When Zr2TiPd2Ni2As4 (Pm) (-1.5% biaxial strain in the (001) plane) is calculated with PET-OMat-S+D3(BJ) (machine-learned potential), the volume is 15.9 Å³ per atom.
We ran r2SCAN+U on Ca2MnGaO5 (Pnma) and found that its volume is 12.3 Å³ per atom.
When francium rhenium nitride (Fr4ReN3) (C2/c) is calculated with r2SCAN+rVV10, the volume is 30.5 Å³ per atom.
We ran DFT-LDA on cadmium nickel silicide (CdNi2Si2) (I4/mmm) and found that its volume is 13.8 Å³ per atom.
We ran r2SCAN meta-GGA on the Ag-Al compound Ag2Al3 (I4/mmm) and found that its volume is 16.8 Å³ per atom.
When Cu3GaO3 (R-3m) is calculated with r2SCAN meta-GGA, the volume is 11.5 Å³ per atom.
When BaPd2S4 (P21/m) is calculated with MACE-MPA-0 (machine-learned potential), the volume is 23.3 Å³ per atom.
We ran r2SCAN+rVV10 on ZnSn2Se4 (C2) and found that its volume is 28.5 Å³ per atom.
We ran PBEsol+U on ordered Mg0.75Zn0.25Se (Cm) and found that its volume is 25.1 Å³ per atom.
When ordered NbAs0.25P0.75 (Cm) is calculated with r2SCAN meta-GGA, the volume is 16.4 Å³ per atom.
When ordered CdMnS0.5Se1.5 (P1) (ε_[001] = -1.2%, uniaxial) is calculated with r2SCAN meta-GGA, the volume is 26.0 Å³ per atom.
We ran HSE06+D3 on InSbTe4 (P-1) and found that its volume is 33.4 Å³ per atom.
When C4H6N2S3 (P21/c) is calculated with rVV10, the volume is 12.1 Å³ per atom. In the lab, C4H6N2S3 (P21/c) shows a volume of 12.83 Å³/atom (295 K, diffraction).
When ordered RbHg0.5Cd0.5F3 (Fm-3m) is calculated with r2SCAN meta-GGA, the volume is 18.0 Å³ per atom.
We ran GGA-PBEsol on ordered Cs1.5K0.5AuAs0.5P0.5 (Pm) (biaxial ε∥ = +1%, (001) plane) and found that its volume is 33.2 Å³ per atom.
We ran HSE06 hybrid DFT on B2 rhodium aluminide (Pm-3m) (ε_[110] = +1%, uniaxial) and found that its volume is 13.1 Å³ per atom.